{"formula": "orthorhombic InB4O7", "sg": "Pmn21", "xc": "DFT-r2SCAN", "average volume per atom [A^3/atom]": 8.4}
{"formula": "Mg3HgS2SeTe", "sg": "Cm", "xc": "HISS", "average volume per atom [A^3/atom]": 26.6}
{"formula": "orthorhombic F", "sg": "Cmce", "xc": "MACE-MPA-0+D3(BJ) (machine-learned potential)", "remark": "doubtful: it relaxed to a cell whose proportions differ from the given one's by over 8%", "average volume per atom [A^3/atom]": 18.6}
{"formula": "trigonal In2Ga2PSb3", "sg": "P3m1", "xc": "DFT-HSE06", "average volume per atom [A^3/atom]": 29.6}
{"formula": "antifluorite Mg2Ge", "sg": "Fm-3m", "xc": "DFT (LDA)", "average volume per atom [A^3/atom]": 20.9}
{"formula": "orthorhombic Cs2RbPuO5", "sg": "Immm", "xc": "DFT-r2SCAN", "average volume per atom [A^3/atom]": 21.3}
{"formula": "orthorhombic Hf4ZrTiN2", "sg": "Cmmm", "case": "1/1 superlattice", "xc": "DFT-PBEsol", "average volume per atom [A^3/atom]": 16.6}
{"formula": "tetragonal YRuGeH", "sg": "P4/nmm", "xc": "DFT-r2SCAN", "average volume per atom [A^3/atom]": 15.2}
{"formula": "cubic Fe7Ni", "sg": "Im-3m", "xc": "DFT (LDA)", "average volume per atom [A^3/atom]": 10.5}
{"formula": "rhombohedral LaCdPSe", "sg": "R-3m", "xc": "DFT-r2SCAN", "remark": "doubtful: two programs disagree under PBEsol", "average volume per atom [A^3/atom]": 28.1}
{"formula": "rhombohedral SrCdO2", "sg": "R-3m", "xc": "DFT-HSE06", "average volume per atom [A^3/atom]": 14.8}
{"formula": "tetragonal Mn2Co2NiRhGa2", "sg": "P-4m2", "xc": "DFT-r2SCAN", "average volume per atom [A^3/atom]": 12.3}
{"formula": "tetragonal VNi9Cu2", "sg": "P4/mmm", "xc": "DFT-r2SCAN", "average volume per atom [A^3/atom]": 10.8}
{"formula": "ThRu3Si2", "sg": "P6/mmm", "xc": "DFT-PBEsol", "average volume per atom [A^3/atom]": 16.1}
{"formula": "tetragonal Co2PdFe4", "sg": "I4mm", "case": "+1.6% (110) biaxial strain", "xc": "DFT-r2SCAN", "average volume per atom [A^3/atom]": 12.3}
{"formula": "trigonal Ir2Ni", "sg": "P-3m1", "case": "-1.5% (11-20) biaxial strain", "xc": "DFT-r2SCAN", "average volume per atom [A^3/atom]": 12.9}
{"formula": "tetragonal BaAuZnGe2", "sg": "I4mm", "xc": "DFT (LDA)", "average volume per atom [A^3/atom]": 21.2}
{"formula": "SrPtAs", "sg": "P-6m2", "xc": "DFT-r2SCAN", "average volume per atom [A^3/atom]": 23.6}
{"formula": "Ca0.7Sr1.3CuO3", "sg": "Immm", "case": "disordered solid solution", "xc": "DFT-r2SCAN", "average volume per atom [A^3/atom]": 13.8}
{"formula": "orthorhombic CaAg10Zn2", "sg": "Fmmm", "xc": "DFT-r2SCAN", "average volume per atom [A^3/atom]": 18.2}
{"formula": "trigonal CdHg5S2Te4", "sg": "P3m1", "xc": "N12", "average volume per atom [A^3/atom]": 32.0}
{"formula": "Fe2OF4", "sg": "Amm2", "xc": "r2SCAN+U", "average volume per atom [A^3/atom]": 13.4}
{"formula": "orthorhombic Cd4AsSe2I", "sg": "Fmm2", "xc": "DFT-PBEsol", "average volume per atom [A^3/atom]": 30.2}
{"formula": "rhombohedral Sc6O2N", "sg": "R-3", "xc": "DFT-r2SCAN", "average volume per atom [A^3/atom]": 15.8}
{"formula": "orthorhombic Cu2HgGeS2Te2", "sg": "Fmm2", "xc": "DFT-r2SCAN", "average volume per atom [A^3/atom]": 24.2}
{"formula": "monoclinic Lu4Po3S4", "sg": "C2/m", "xc": "r2SCAN+rVV10", "average volume per atom [A^3/atom]": 26.6}
{"formula": "rhombohedral LiFeO3", "sg": "R-3", "xc": "DFT-HSE06", "average volume per atom [A^3/atom]": 9.4}
{"formula": "CrB-type HfPt", "xc": "DFT-r2SCAN", "average volume per atom [A^3/atom]": 18.7, "expt.": "HfPt (Pm-3m): volume 16.85 Å³/atom (diffraction)"}
{"formula": "orthorhombic B5N2As3", "sg": "Imm2", "xc": "DFT-PBEsol", "average volume per atom [A^3/atom]": 10.1}
{"formula": "rhombohedral YPu3O8", "sg": "R-3m", "xc": "r2SCAN+U", "average volume per atom [A^3/atom]": 12.9}
{"formula": "orthorhombic IrAl5", "sg": "Pmmm", "case": "+0.8% (010) biaxial strain", "xc": "PET-OMAD-S (machine-learned potential)", "average volume per atom [A^3/atom]": 15.0}
{"formula": "orthorhombic SiS2", "sg": "Pna21", "xc": "r2SCAN+rVV10", "average volume per atom [A^3/atom]": 21.5, "expt.": "SiS2 (I-42d): volume 21.34 Å³/atom (diffraction)"}